Task: estimate the PBEsol on HSE06 bands + SOC result for electrons in MgMoN2 in P63/mmc.
Answer: carrier drift mobility in the a direction at 300 K 260 cm²/Vs and μ_drift (∥ c, 300 K) 0.056 cm²/Vs

Q: What does r2SCAN give for FeIr5 in P4/mmm?
A: The principal component of the electric field gradient at the iron site is -1.12 ×10²¹ V/m² and the electric field gradient asymmetry η at the iron nucleus is 0.00.

Q: What does r2SCAN give for In2Te in R-3m (at 8 GPa)?
A: The lattice parameter a is 3.996 Å, the lattice constant c is 33.99 Å, the crystal density is 7.572 g/cm³, the mean nearest-neighbour distance is 2.970 Å, the distance from indium to the closest atom in its first coordination shell is 2.956 Å and the maximum first-shell bond length around indium is 3.009 Å.
Experiment gives In2Te (phase not stated) at ambient pressure a density of 6.47 g/cm³.

Q: What does r2SCAN+rVV10 give for YOCl in R-3m?
A: The average volume per atom is 19.2 A^3/atom.
Experiment gives YOCl (P4/nmm) a volume of 16.75 Å³/atom (diffraction).

Task: estimate the r2SCAN+rVV10 with HSE06 band edges result for monoclinic gallium oxide (100) with a rhombohedral AgScO₂ (0001) overlayer.
Answer: ΔEv (AgScO₂ relative to Ga₂O₃) 3.22 eV and ΔEc (AgScO₂ relative to Ga₂O₃) 2.57 eV

Q: What does r2SCAN give for Y8NiPd2 in C2/m?
A: The single-crystal elastic constant C11 is 85.1 GPa, the single-crystal elastic constant C12 is 34.6 GPa, the single-crystal elastic constant C13 is 47.1 GPa, the single-crystal elastic constant C22 is 92.8 GPa, the single-crystal elastic constant C23 is 39.0 GPa and the single-crystal elastic constant C33 is 84.9 GPa.

Task: estimate the r2SCAN+rVV10 result for orthorhombic niobium monoboride (010) deposited on tetragonal hafnium oxide (001).
Answer: shortest interfacial contact distance 2.03 Å and interface dipole -0.33 eV

Q: What does r2SCAN give for Al₄GaPt₃Sr₂ in No. 115?
A: The magnitude of CQ(Ga) is 29.0 MHz and the max. NQR freq. (Ga) is 14.5 MHz.

Q: What does r2SCAN shifted to the HSE06 gap give for KPaTiO5 in C2/c?
A: The RI (long-wavelength limit) is 1.87, the optical dielectric constant is 3.51, the index of refraction n for 589 nm light is 1.91, the birefringence in the long-wavelength limit is 0.050, the 589 nm birefringence is 0.054 and the Abbe number is 34.

Task: estimate the r2SCAN result for LaRhAl6 in P4/mmm.
Answer: bare intraband plasma frequency ħω_p 4.53 eV, lowest unscreened intraband plasma energy over electric-field directions 3.86 eV, position of the lowest plasmon resonance 14.73 eV, localised surface plasmon Q factor (−ε1/ε2) for 633 nm light 0.10, total solar absorptance of an opaque surface 39 % and daylight transmission at 10 nm thickness 22 %

Task: estimate the r2SCAN result for Zn₂Ni₃As in No. 166.
Answer: ρλ figure of merit along the worst transport axis 16.2 ×10⁻¹⁶ Ω m²

Task: estimate the r2SCAN result for Y3Pd2Zn9 in Immm.
Answer: width of the hyperbolic region 0.00 eV and average imaginary part of the interband relative permittivity (800–2500 nm) 51

Task: estimate the r2SCAN result for FeV₄ in No. 12.
Answer: spectral position of the reflectivity minimum 460 nm and dip reflectance 54 %

Q: What does HSE06 + SOC give for the Si₀.₃₇₅Ge₀.₅₃₁₂₅Sn₀.₀₉₃₇₅/Si₁₋ₓGeₓ (x = 0.875) interface, coherently strained to (001)-oriented Ge?
A: The ΔEc (Si₀.₁₂₅Ge₀.₈₇₅ relative to Si₀.₃₇₅Ge₀.₅₃₁₂₅Sn₀.₀₉₃₇₅) is 0.091 eV, the ΔEv (Si₀.₃₇₅Ge₀.₅₃₁₂₅Sn₀.₀₉₃₇₅ relative to Si₀.₁₂₅Ge₀.₈₇₅) is -0.062 eV, the calculated Eg(Si₀.₃₇₅Ge₀.₅₃₁₂₅Sn₀.₀₉₃₇₅) is 0.783 eV and the calculated Eg(Si₀.₁₂₅Ge₀.₈₇₅) is 0.811 eV.

Q: What does r2SCAN give for Ir₆NiMn in No. 123?
A: The interband part of Im ε(ω) at a photon energy of 0.5 eV is 157, the interband part of Im ε(ω) at a photon energy of 0.75 eV is 100, the interband part of Im ε(ω) at a photon energy of 1 eV is 65, the interband part of Im ε(ω) at a photon energy of 1.25 eV is 58, the interband part of Im ε(ω) at a photon energy of 1.5 eV is 47 and the interband part of Im ε(ω) at a photon energy of 2 eV is 42.

Task: estimate the r2SCAN + SOC result for free holes in AgInO₅Se in No. 15 (remark: The undoped crystal's own electrons and holes change the coefficient by 10 μV/K or more up to 10¹⁹ per cm³ at 900 K, and the second set's often at heavier doping and lower temperature too. Those values, of which some even have their sign reversed, hang on the gap, and on giving electrons and holes the same relaxation time. r2SCAN usually makes a gap too narrow. HSE06 gives these bands a gap of 2.26 eV).
Answer: Seebeck coefficient (1e+18 cm⁻³ doping, 300 K) 658 μV K⁻¹, Seebeck coefficient (1e+19 cm⁻³ doping, 300 K) 460 μV K⁻¹, Seebeck coefficient (1e+20 cm⁻³ doping, 300 K) 265 μV K⁻¹ and Seebeck coefficient (1e+21 cm⁻³ doping, 300 K) 94 μV K⁻¹